Fe₂Pd₈Cu [C2/m, monoclinic]; r²SCAN; volume 14.3 Å³ per atom
Pb₂MgSbP [Cmc2₁, orthorhombic]; PET-OMat-S (machine-learned potential); volume 29.2 Å³ per atom
Ba₂LaReO₆ [Fm-3m, cubic]; r²SCAN; volume 16.0 Å³ per atom
Ru₇Al₃ [C2/m, monoclinic]; HSE06; volume 13.4 Å³ per atom
RhCu₁₁ [C2/m, monoclinic]; r²SCAN; volume 11.7 Å³ per atom
FrBr₄ [P2₁/c, monoclinic]; r2SCAN+rVV10; volume 37.4 Å³ per atom
V₆PdSb [Pm-3, cubic]; GGA-PBEsol; volume 14.0 Å³ per atom
CaIrO3-type diiron trioxide, -2.4% biaxial strain in the (001) plane; MACE-MPA-0 (machine-learned potential); volume 9.9 Å³ per atom [measured: unstrained Fe2O3 (R-3c): volume = 10.06 Å³/atom (diffraction)]
VSiCSn [Pmm2, orthorhombic]; PET-OMat-S (machine-learned potential); volume 18.1 Å³ per atom
Sr₂Sn₃ [P4/mbm, tetragonal]; r²SCAN; volume 32.5 Å³ per atom
Sc₃IrSi₃ [Pnma, orthorhombic]; r²SCAN; volume 17.0 Å³ per atom
Bi₂O₂.₂₅S₀.₇₅ [P2₁/c, monoclinic], random solid solution; r²SCAN (remark: The cell didn't keep the structure that is given, since its atoms moved up to 1.2 Å from their sites, so its values are those of a distorted form); volume 20.1 Å³ per atom
ordered Rb₁.₅Na₀.₅AgAs [Pm, monoclinic]; r2SCAN+rVV10; volume 30.3 Å³ per atom
TaAuCuZn [F-43m]; LDA; volume 14.6 Å³ per atom
HgGaSbSe [R3m, rhombohedral]; r2SCAN50; volume 27.9 Å³ per atom
Co₃Ni₄Pt₄ [Immm, orthorhombic]; r²SCAN; volume 12.6 Å³ per atom
α-stannous sulfide, at 1 GPa; r²SCAN; volume 24.6 Å³ per atom [measured: SnS (Pnma) at ambient pressure: volume = 24.54 Å³/atom (diffraction)]
Fe₂PtAgNi₄ [P4/mmm, tetragonal]; EAM (force field); volume 12.3 Å³ per atom
titanium disulphide [P4₂/mnm, tetragonal], at 2 GPa; GFN1-xTB (tight binding) (remark: doubtful: it relaxed to a cell whose proportions differ from the given one's by over 8%); volume 17.8 Å³ per atom [measured: TiS2 (C2/m) at ambient pressure: volume = 39.12 Å³/atom (diffraction)]
Ga₇Sn₈MoF₄₀ [P-1, triclinic]; r²SCAN; volume 14.1 Å³ per atom
Ni₇Ge [Fm-3m, cubic], +1.2% biaxial strain in the (001) plane; r2SCAN+rVV10; volume 10.8 Å³ per atom
Sn₂MgO₃ [Pmn2₁, orthorhombic], +2% biaxial strain in the (001) plane; PET-OMAD-S (machine-learned potential); volume 19.1 Å³ per atom
Ca5Ga2N4 [Cmce]; PET-MAD-S 1.6+D3(BJ) (machine-learned potential); volume 17.3 Å³ per atom
CsFe₃Mo₂O₁₁ [P321, trigonal]; r2SCAN+U; volume 16.1 Å³ per atom
La2ZrN2S2 [I4/mmm]; r²SCAN; volume 19.2 Å³ per atom
Ba2AmB6O12 [R-3]; r²SCAN; volume 13.3 Å³ per atom
BaMg₂SeS₂ [Immm, orthorhombic], -3% uniaxial strain along [001]; r²SCAN; volume 23.8 Å³ per atom
Pt2IBr3 [P1], -1% biaxial strain in the (001) plane; GGA-PBEsol; volume 28.5 Å³ per atom
AuAg₄Al [Cmmm, orthorhombic]; EAM (force field) (remark: doubtful: it relaxed to a cell whose proportions differ from the given one's by over 8%); volume 16.8 Å³ per atom
NiRh₂Al₃ [P4/mmm, tetragonal]; r²SCAN; volume 12.8 Å³ per atom
WAu₃ [Pmmn, orthorhombic], +0.75% uniaxial strain along [010]; GGA-PBEsol; volume 16.6 Å³ per atom
SrAg2BSe4 [I222]; r²SCAN; volume 22.4 Å³ per atom